With GGA-PBEsol, we obtain for D022 tantalum trialuminide (at a pressure of 3 GPa) (remark: doubtful) a phonon-limited basal-plane resistivity at room temperature of 22.39 μΩ-cm, an e-ph resistivity at room temperature (I ∥ c) of 21.03 μΩ-cm, a total EPC strength λ of 0.110 and an electron mean free path λ (300 K) of 32.90 nm. In experiments on TaAl3 (I4/mmm) at ambient pressure, the resistivity is 141.9 μΩ cm.
Calculations on ordered In0.5Al0.5P (space group R-3m, #166) with GGA-PBEsol yield a phonon-limited basal-plane resistivity at room temperature of 53.84 μΩ-cm, an e-ph resistivity at room temperature (I ∥ c) of 38.24 μΩ-cm, a total EPC strength λ of 1.116 and an electron mean free path λ (300 K) of 2.833 nm.
Calculations on Zn2Li3 (space group R-3m, #166) with r²SCAN yield a phonon-limited basal-plane resistivity at room temperature of 11.52 μΩ-cm, an e-ph resistivity at room temperature (I ∥ c) of 30.59 μΩ-cm, a total EPC strength λ of 0.526 and an electron mean free path λ (300 K) of 7.832 nm.
With GGA-PBEsol, we obtain for hcp yttrium (space group P6_3/mmc, #194) (remark: doubtful) a phonon-limited basal-plane resistivity at room temperature of 69.56 μΩ-cm. Experimentally, Y (P63/mmc) has a resistivity of 72 μΩ cm (α, hcp, in the basal plane, 298 K).
Calculations on Ti2CGe MAX phase (space group P63/mmc) with GGA-PBEsol yield a phonon-limited basal-plane resistivity at room temperature of 14.95 μΩ-cm, an e-ph resistivity at room temperature (I ∥ c) of 18.88 μΩ-cm, a total EPC strength λ of 0.321 and an electron mean free path λ (300 K) of 8.756 nm. When it is measured, the resistivity is 30 μΩ cm (211 MAX phase, 300 K).
Calculations on Ti3Ru2 (space group I4/mmm, #139) (keeping the Ru2Al3 lattice) with GGA-PBEsol yield a phonon-limited basal-plane resistivity at room temperature of 7.318 μΩ-cm, an e-ph resistivity at room temperature (I ∥ c) of 26.18 μΩ-cm, a total EPC strength λ of 0.186 and an electron mean free path λ (300 K) of 13.12 nm.
Calculations on rock-salt tin arsenide (space group Fm-3m, #225) (under uniaxial strain of -1% in the [001] direction) with GGA-PBEsol yield a phonon-limited basal-plane resistivity at room temperature of 7.503 μΩ-cm, an e-ph resistivity at room temperature (I ∥ c) of 6.736 μΩ-cm, a total EPC strength λ of 0.454 and an electron mean free path λ (300 K) of 12.97 nm. Measurements on unstrained SnAs (Fm-3m) find a resistivity of 50 μΩ cm (298 K) and an electron–phonon coupling constant of 0.62 (by McMillan's formula, from transport and heat capacity measurements).
With r²SCAN, we obtain for ZrInN2 (space group P4/nmm) (2 + 2 superlattice) a phonon-limited basal-plane resistivity at room temperature of 26.71 μΩ-cm, an e-ph resistivity at room temperature (I ∥ c) of 133.2 μΩ-cm, a total EPC strength λ of 0.722 and an electron mean free path λ (300 K) of 12.96 nm.
Calculations on Pt2Ga3 (space group P-3m1) (on the lattice of Ni2Ga3) with GGA-PBEsol yield a phonon-limited basal-plane resistivity at room temperature of 6.806 μΩ-cm, an e-ph resistivity at room temperature (I ∥ c) of 12.89 μΩ-cm, a total EPC strength λ of 0.256 and an electron mean free path λ (300 K) of 18.97 nm.
With r²SCAN, we obtain for AlB2-type TiB2 (space group P6/mmm) (-4.5% biaxial strain in the (0001) plane, other dimensions held) a phonon-limited basal-plane resistivity at room temperature of 3.955 μΩ-cm, an e-ph resistivity at room temperature (I ∥ c) of 4.740 μΩ-cm, a total EPC strength λ of 0.098 and an electron mean free path λ (300 K) of 54.74 nm. Experimentally, unstrained TiB2 (P6/mmm) has a resistivity of 7 μΩ cm and a resistivity of 6.5 μΩ cm (single crystal, along c, 293 K).
Calculations on L1₁-ordered CuPt (at a pressure of 20 GPa) with GGA-PBEsol yield a phonon-limited basal-plane resistivity at room temperature of 2.101 μΩ-cm, an e-ph resistivity at room temperature (I ∥ c) of 3.848 μΩ-cm, a total EPC strength λ of 0.124 and an electron mean free path λ (300 K) of 34.56 nm.
With GGA-PBEsol, we obtain for tantalum (space group Im-3m, #229) (ε_biax = -0.5% in the (001) plane) a phonon-limited basal-plane resistivity at room temperature of 12.19 μΩ-cm, an e-ph resistivity at room temperature (I ∥ c) of 12.47 μΩ-cm, a total EPC strength λ of 0.934 and an electron mean free path λ (300 K) of 3.739 nm. In experiments on unstrained Ta (Im-3m), the resistivity is 12.6 μΩ cm (273 K), the resistivity is 13.1 μΩ cm (polycrystal, 293 K, handbook value) and the electron–phonon coupling constant is 0.65 (empirical value).
Calculations on MoVC2 (space group P-3m1) with GGA-PBEsol yield a phonon-limited basal-plane resistivity at room temperature of 34.06 μΩ-cm, an e-ph resistivity at room temperature (I ∥ c) of 34.04 μΩ-cm, a total EPC strength λ of 0.830 and an electron mean free path λ (300 K) of 2.412 nm.
Calculations on zirconium monosulfide (space group P4/nmm, #129) with GGA-PBEsol yield a phonon-limited basal-plane resistivity at room temperature of 30.20 μΩ-cm, an e-ph resistivity at room temperature (I ∥ c) of 105.9 μΩ-cm, a total EPC strength λ of 1.444 and an electron mean free path λ (300 K) of 2.636 nm.
With GGA-PBEsol, we obtain for AlNb (space group I4_1/amd, #141) a phonon-limited basal-plane resistivity at room temperature of 35.11 μΩ-cm, an e-ph resistivity at room temperature (I ∥ c) of 14.70 μΩ-cm, a total EPC strength λ of 0.379 and an electron mean free path λ (300 K) of 5.874 nm.
With GGA-PBEsol, we obtain for Pt5Ca (space group P6/mmm, #191) a phonon-limited basal-plane resistivity at room temperature of 19.42 μΩ-cm, a total EPC strength λ of 0.340 and an electron mean free path λ (300 K) of 7.914 nm.